DFT results

| formula | case | method | V/N [A^3/atom] | expt. |
|---|---|---|---|---|
| layered hexagonal MgMoN2 | +1% uniaxial strain along [0001] | PBEsol | 9.6 | unstrained MgMoN2 (P63/mmc): volume 9.68 Å³/atom (298 K, diffraction) |